{"formula": "NaWO3", "sg": "Pm-3m", "xc": "DFT (PBEsol)", "formation energy [eV per atom]": -2.2}
{"formula": "Ti2MoIr3Ga3", "sg": "P63/mmc", "case": "no spin", "xc": "DFT (PBE)", "formation energy [eV per atom]": -0.5}
{"formula": "sulvanite-type copper tantalum telluride", "xc": "r²SCAN+D3", "formation energy [eV per atom]": -0.3}
{"formula": "cubic barium zirconate", "xc": "r²SCAN+rVV10", "formation energy [eV per atom]": -3.7, "expt.": "formation enthalpy -1780 kJ/mol, or -3.689 eV/atom (298 K, Barin's thermochemical tables)"}
{"formula": "Hf2TcIr intermetallic", "sg": "P4/mmm", "xc": "r2SCAN meta-GGA", "formation energy [eV per atom]": -0.9}
{"formula": "tin monoselenide", "sg": "P2_13", "xc": "r2SCAN meta-GGA", "formation energy [eV per atom]": -0.4, "expt.": "SnSe (Pnma): formation enthalpy -21.7 kcal/mol (298 K, hot-zone calorimetry)"}
{"formula": "bismuth oxide bromide", "sg": "Pnma", "xc": "r²SCAN+rVV10", "formation energy [eV per atom]": -1.2, "expt.": "BiOBr (P4/nmm): formation enthalpy -297 kJ/mol, or -1.03 eV/atom"}
{"formula": "manganese beryllium boride (Mn2Be3B)", "sg": "P6_3/mmc", "xc": "r2SCAN meta-GGA", "formation energy [eV per atom]": -0.2}
{"formula": "CoPtNiAl3 intermetallic", "sg": "P4mm", "xc": "DFT (PBEsol)", "formation energy [eV per atom]": -0.7}
{"formula": "Th3Zr2Pt5Sn5", "sg": "R3m", "xc": "r2SCAN meta-GGA", "formation energy [eV per atom]": -1.1}
{"formula": "potassium thallium indium chloride (KTl2InCl4)", "sg": "Imm2", "xc": "r²SCAN+rVV10", "formation energy [eV per atom]": -1.4}
{"formula": "CNb2O7", "sg": "Amm2", "xc": "r2SCAN meta-GGA", "formation energy [eV per atom]": -2.3}
{"formula": "niobium dioxyfluoride", "sg": "P2_1", "xc": "r²SCAN+rVV10", "formation energy [eV per atom]": -3.1}
{"formula": "lanthanum nickel silicide (LaNi2Si2)", "sg": "I4/mmm", "xc": "r2SCAN meta-GGA", "formation energy [eV per atom]": -0.8}
{"formula": "Ti2Fe intermetallic", "sg": "I4/mcm", "xc": "DFT (PBEsol)", "formation energy [eV per atom]": -0.2}
{"formula": "iron(III) fluoride", "sg": "Cmmm", "xc": "r2SCAN meta-GGA", "formation energy [eV per atom]": -2.6, "expt.": "FeF3 (R-3c): formation enthalpy -1042 kJ/mol (298 K)"}
{"formula": "Ca3Tl2Cd intermetallic", "sg": "P-3m1", "xc": "DFT-LDA", "formation energy [eV per atom]": -0.5}
{"formula": "AgMo intermetallic", "sg": "P4/nmm", "xc": "DFT (PBEsol)", "formation energy [eV per atom]": 0.4}
{"formula": "lithium yttrium zirconium oxide (LiYZrO4)", "sg": "Cmc2_1", "xc": "r2SCAN meta-GGA", "formation energy [eV per atom]": -3.4}
{"formula": "Cs2SSe", "sg": "Imm2", "xc": "r²SCAN+rVV10", "formation energy [eV per atom]": -1.1}
{"formula": "BF6K2Na", "sg": "Fm-3m", "xc": "r2SCAN meta-GGA", "formation energy [eV per atom]": -2.9}
{"formula": "CNTaZr", "sg": "P4/mmm", "xc": "optB88-vdW", "remark": "doubtful: it includes the strain energy of another functional's geometry", "formation energy [eV per atom]": -1.3}
{"formula": "MgPdAg intermetallic", "sg": "Cmmm", "xc": "r2SCAN meta-GGA", "formation energy [eV per atom]": -0.4}
{"formula": "AsNTa2Ti", "sg": "Cmcm", "xc": "DFT (PBE)", "formation energy [eV per atom]": -0.9}